First-principles data

CsScSe4 in P4/nbm / HSE06 / calculated E_g^dir 1.49 eV / calculated E_g (with SOC) 0.92 eV
LiAg2SbCl6 in R3 / HSE06 / calculated E_g^dir 4.18 eV / calculated E_g (with SOC) 3.79 eV / calculated spin-orbit-corrected direct band-gap energy 3.96 eV
BaI8K6 in #225 / HSE06 / calculated E_g^dir 5.11 eV / calculated E_g (with SOC) 4.76 eV / calculated spin-orbit-corrected direct band-gap energy 4.76 eV
BaLaS6Sb2 in #14 / HSE06 / calculated E_g^dir 2.29 eV / calculated E_g (with SOC) 1.72 eV / calculated spin-orbit-corrected direct band-gap energy 2.26 eV
layered LiCoO2 in R-3m, on the r2SCAN+U structure / LC-ωPBE / calculated E_g^dir 9.70 eV
vacancy-ordered double perovskite Cl6HfRb2 / HSE06 / calculated E_g^dir 5.41 eV / calculated E_g (with SOC) 5.31 eV / calculated spin-orbit-corrected direct band-gap energy 5.31 eV
O6TiZr2 in #15 / r2SCAN / calculated E_g^dir 3.63 eV
olivine-type LiNiO4P / BEEF-vdW / calculated E_g^dir 1.64 eV [lab value: optical gap 5.1 eV (powder, main absorption edge in diffuse reflectance)]
HoPm2Rb3Te6 in #12 / HSE06 (remark: 4f levels left out) / calculated E_g^dir 2.53 eV
CaO12V4Zn3 in #2 / HSE06 / calculated E_g^dir 2.20 eV
C5H6N2S in C2/c / r²SCAN+rVV10 / calculated E_g^dir 2.86 eV
KF in Fm-3m / HSE06 / calculated E_g^dir 8.26 eV [lab value: band gap 10.9 eV]
C4H11ClSi in #33 / HSE06 / calculated E_g^dir 6.86 eV / calculated E_g (with SOC) 6.81 eV
Cs2Na3O4Tl in #14 / HSE06 / calculated E_g^dir 2.93 eV / calculated E_g (with SOC) 2.93 eV / calculated spin-orbit-corrected direct band-gap energy 2.93 eV
AgCl2Cs2F2 in #64 / HSE06 / calculated E_g^dir 2.87 eV
As3Ir in #204 / PBE0 / calculated E_g^dir 1.41 eV
C2H8N8O6 in #2 / r²SCAN+rVV10 / calculated E_g^dir 1.92 eV
Ca2Cu2I5O in #12 / HSE06 / calculated E_g^dir 2.98 eV
ilmenite CoO3Ti / GW (G₀W₀@r²SCAN) / calculated E_g^dir 2.53 eV / calculated E_g (with SOC) 2.47 eV / renormalisation factor Z at the valence-band maximum 0.63 / quasi-particle pole strength at the conduction band bottom 0.64 [lab value: band gap 2.25 eV]
LiNaTe in #129 / HSE06 / calculated E_g^dir 3.13 eV / calculated E_g (with SOC) 2.85 eV / mass per unit volume 3.50 g/cm³ / decomposition energy (negative if stable) -14 meV per atom
Al2GaO6Sc in #33 / r2SCAN / calculated E_g^dir 4.70 eV
La6S12U in #148 / HSE06 / calculated E_g^dir 2.08 eV / calculated E_g (with SOC) 1.78 eV / calculated spin-orbit-corrected direct band-gap energy 1.83 eV
O2Sb2Se3Sr2 in #12 / HSE06 / calculated E_g^dir 1.24 eV / calculated E_g (with SOC) 1.09 eV / calculated spin-orbit-corrected direct band-gap energy 1.17 eV [lab value: O2Sb2Se3Sr2 (P21/c): band gap 1.72 eV (powder, diffuse reflectance)]
CeCl4I2K2 in #12 / HSE06 / calculated E_g^dir 2.30 eV / calculated E_g (with SOC) 1.93 eV / calculated spin-orbit-corrected direct band-gap energy 2.00 eV